Task: estimate the EAM (force field) result for fcc Cu.
Answer: B_0 139 GPa
Measurements on it find a bulk modulus of 140 GPa (fcc).

Q: What does r²SCAN+rVV10 give for CaZn2P2 in P-3m1?
A: The B_0 is 77 GPa.

Task: estimate the DFT (PBE) result for Tc in Fm-3m.
Answer: B_0 303 GPa
Experiment gives Tc (P63/mmc) a bulk modulus of 288 GPa (X-ray diffraction in a diamond anvil cell to 67 GPa).

Q: What does DFT (PBE) give for ordered Ta0.25Nb0.75C in Pm-3m?
A: The B_0 is 308 GPa.

Q: What does PET-MAD-S 1.6 (machine-learned potential) give for InBPSb in R3m?
A: The B_0 is 77 GPa.

Q: What does DFT (PBEsol) give for antifluorite Na2O?
A: The B_0 is 49 GPa.
Measurements on Na2O (Fm-3m) find a bulk modulus of 55.6 GPa (synchrotron powder X-ray diffraction in a diamond anvil cell).

Q: What does PET-OMAD-S (machine-learned potential) give for KLi3H8N4 in I-4?
A: The B_0 is 18 GPa.

Q: What does DFT (PBE) give for ScAlN2 in P3m1?
A: The B_0 is 156 GPa.

Q: What does DFT (PBEsol) give for wurtzite BN (biaxial ε_∥ = -0.8%, (11-20) plane)?
A: The B_0 is 406 GPa.
Measurements on unstrained BN (wurtzite, P63mc) find a bulk modulus of 390 GPa (angle-dispersive XRD).

Q: What does DFT (PBEsol) give for ordered AlP0.75As0.25 in R3m?
A: The B_0 is 83 GPa.

Q: What does PET-OMAD-S (machine-learned potential) give for C49 HfSi2?
A: The B_0 is 133 GPa.

Task: estimate the r2SCAN meta-GGA result for Mg2Os4IrSi3 in R3m.
Answer: B_0 250 GPa

Task: estimate the revPBE result for AuGa2 in Fm-3m.
Answer: B_0 67 GPa

Task: estimate the PET-OMAD-S (machine-learned potential) result for Pd2CuIn in P-6m2.
Answer: B_0 131 GPa

Task: estimate the r2SCAN meta-GGA result for tetragonal TiIr.
Answer: B_0 246 GPa

Q: What does PET-OMAD-S (machine-learned potential) give for Hf3W3C5N in P31m?
A: The B_0 is 272 GPa.

Task: estimate the DFT (PBEsol) result for C40 NbSi2 in P6222.
Answer: B_0 188 GPa
Measurements on it find a bulk modulus of 191.5 GPa (single crystal, resonant ultrasound spectroscopy).

Task: estimate the DFT (PBEsol) result for half-Heusler HfPtGe in F-43m.
Answer: B_0 166 GPa

Q: What does DFT (PBEsol) give for AlVC2 in R-3m?
A: The B_0 is 259 GPa.

Q: What does r2SCAN meta-GGA give for Chevrel-phase Mo3S4 (without spin polarization)?
A: The B_0 is 71 GPa.

Task: estimate the PET-OMAD-S (machine-learned potential) result for cubic Mg2Ge.
Answer: B_0 49 GPa
Experimentally, it has a bulk modulus of 54.6 GPa (Voigt average from measured stiffnesses).

Task: estimate the PET-OMAD-S (machine-learned potential) result for LuScP2O8 in I-4m2.
Answer: B_0 155 GPa

Q: What does SevenNet-l3i5 (machine-learned potential) give for InGa2AlO6 in R3?
A: The B_0 is 187 GPa.

Task: estimate the r2SCAN meta-GGA result for NaHSe in P21/m.
Answer: B_0 20 GPa